Calculations on Nb2WCN2 [P-6m2] with r2SCAN meta-GGA yield a ΔH$_{f}$ of -0.74 eV/atom. Calculations on CaSiB3 [I41/amd] with r2SCAN meta-GGA yield a modulus of elasticity in shear of 79 GPa and an E of 196 GPa. Calculations on Y2MnAlO6 [R-3] with PET-OMat-S (machine-learned potential) (remark: without LO-TO splitting) yield a highest optical phonon frequency at Γ of 667 cm^-1. Calculations on Y$_{3}$CuAu$_{2}$ [No. 164] with DFT (PBEsol) yield a V/N of 21.7 Å3/atom. With HSE06 defect energies in mass action, we obtain for 4H-SiC co-doped with Ga (10^19.5 cm⁻³) and Ge (10^20.7 cm⁻³) and grown at 2200 °C with an anion share of 1 a log₁₀ of the valence-band hole concentration in cm⁻³ of 17.49 and a dopant chemical potential relative to saturation of -0.0800 eV. Calculations on KLa$_{3}$P$_{2}$Te$_{2}$ [No. 166] with r²SCAN+rVV10 yield a calculated density of 4.95 g/cc, a signed distance to the hull of all other phases (positive above) of 37 meV/atom and a cohesive energy of 4.96 eV/atom. Calculations on ZnSe with DFT (PBEsol) yield a V/N of 22.4 Å3/atom. Measurements on ZnSe (F-43m) find a volume of 22.76 Å³/atom (diffraction). With DFT (PBEsol), we obtain for a neutral Si vacancy defect (site 4 of 7) in Pt$_{7}$PdGeSi$_{7}$ [No. 6] (32-atom cell, from the pure elements) a formation energy E$_{f}$ of 1.19 eV. Calculations on CoReO4 [Immm] with r²SCAN+U+rVV10 yield a calculated density of 8.06 g/cc and a signed distance to the hull of all other phases (positive above) of 11 meV/atom. With r²SCAN with spin-orbit coupling, we obtain for SrSn$_{2}$Bi$_{2}$ [No. 164] a signed inversion gap at the r2SCAN level (positive if normal, negative if inverted) of -0.54 eV. With ΔSCF r²SCAN with transition dipole from the orbitals, we obtain for ClV⁺ in 3C-SiC at (+0.5, −0.5, +0.5)% strain a τ$_{rad}$ of 87.4 ns. Calculations on wurtzite SiGe [P63mc] (+2.4% biaxial strain in the (0001) plane) with DFT (PBEsol) yield a Debye temperature Θ$_{D}$ from the average sound velocity of 436.3 K. Calculations on InTi2Si2N5 [R-3m] with r²SCAN+rVV10 yield a ΔH$_{f}$ of -1.33 eV/atom. With DFT (PBEsol), we obtain for Ru$_{2}$RhPt [No. 99] a theoretical energy band gap of 0.00 eV. With DFT (PBEsol), we obtain for MgO (-2.4% biaxial strain in the (001) plane) (remark: without LO-TO splitting) a highest optical phonon frequency at Γ of 461 cm^-1. Experiment gives unstrained MgO (rocksalt, Fm-3m) a highest zone-centre phonon of 401 cm⁻¹ (powder, IR absorption). Calculations on CaCu5-type LaCo$_{5}$ with r2SCAN meta-GGA yield a calculated density of 8.19 g/cc and a cohesive energy of 4.52 eV/atom. Measurements on it find a density of 7.983 g/cm³ (CaCu5 type, X-ray density). Calculations on LiInSe$_{2}$ [No. 166] with r²SCAN+rVV10 yield a V/N of 21.3 Å3/atom. With DFT (PBEsol), we obtain for A15 Nb$_{3}$Ga (on the lattice of Nb3Sn) a near-Fermi-level density of states (DOS, window half-width ≈ 0.2 eV) of 1.607 states/eV per atom. With PET-MAD-S 1.6+D3(BJ) (machine-learned potential), we obtain for MgGeN$_{2}$ [No. 166] a minimum optical phonon frequency ω$_{min}$ at the Γ point (imaginary modes negative) of 230.8 cm^-1. Calculations on BeAl$_{3}$ZrO$_{3}$(BO$_{3}$)$_{3}$ [No. 155] with r2SCAN meta-GGA yield a calculated density of 3.78 g/cc, a signed distance to the hull of all other phases (positive above) of 123 meV/atom and a cohesive energy of 6.58 eV/atom. With r2SCAN meta-GGA, we obtain for ZrNb2B2 [Pmmn] (no spin) a calculated density of 7.20 g/cc, a cohesive energy of 6.83 eV/atom and a N(E$_{F}$) of 0.49 per eV per atom. With AM05, we obtain for RuNbN$_{2}$ [No. 164] a near-Fermi-level density of states (DOS, window half-width ≈ 0.2 eV) of 0.596 states/eV per atom. Calculations on TiZr$_{2}$N$_{3}$ [No. 139] with r2SCAN meta-GGA yield a near-Fermi-level density of states (DOS, window half-width ≈ 0.2 eV) of 0.355 states/eV per atom, a direction-averaged Drude plasma frequency of 7.016 eV, an unscreened plasma energy in the basal plane of 8.007 eV, a c-axis Drude plasma frequency of 4.411 eV, a mean ρ$_{0}$ × λ over crystal directions of 7.945 10⁻¹⁶ Ω m² and a ρ$_{0λ}$ within the basal plane of 6.307 10⁻¹⁶ Ω m². With HSE06 hybrid DFT, we obtain for Li$_{5}$Nb$_{5}$W$_{3}$O$_{24}$ [No. 146] a theoretical smallest direct band-gap energy E$_{g}$,dir of 4.55 eV and a theoretical energy gap including spin-orbit interaction of 4.41 eV. With PBE+D4, we obtain for GaAl3N4 [P-4m2] (+3% uniaxial strain along [001]) a theoretical energy band gap of 3.13 eV. As measured, Al0.75Ga0.25N (alloy, wurtzite, P63mc) has a band gap of 5.25 eV (film, 300 K, deep-UV photoluminescence). Calculations on K$_{4}$Fe$_{2}$O$_{3}$ [No. 40] with r2SCAN meta-GGA yield a calculated density of 2.73 g/cc, a signed distance to the hull of all other phases (positive above) of 108 meV/atom and a cohesive energy of 3.52 eV/atom. Calculations on zinc-blende AlP (+1% biaxial strain in the (001) plane) with DFT (PBEsol) yield a longitudinal wave velocity of the polycrystalline aggregate of 7.875 km s⁻¹, an isotropic aggregate V$_{S}$ of 4.435 km s⁻¹ and a Debye temperature Θ$_{D}$ from the average sound velocity of 535.7 K. In the lab, unstrained AlP (F-43m) shows a Debye temperature of 687 K (300 K). With r2SCAN meta-GGA, we obtain for CrSbO$_{4}$ [No. 109] a calculated density of 6.09 g/cc, a signed distance to the hull of all other phases (positive above) of -113 meV/atom and a cohesive energy of 4.85 eV/atom. With rev-vdW-DF2, we obtain for InGaSeS [No. 164] a calculated density of 4.73 g/cc and a signed distance to the hull of all other phases (positive above) of 37 meV/atom. With r2SCAN meta-GGA, we obtain for Ni$_{4}$P$_{5}$S$_{3}$ [No. 146] a V/N of 14.0 Å3/atom. Calculations on Cs2WTe4 [P21/m] with r²SCAN+rVV10 yield a ΔH$_{f}$ of -0.62 eV/atom. With r²SCAN+U, we obtain for Fe$_{2}$CrO$_{3}$F$_{3}$ [No. 148] a calculated density of 4.27 g/cc.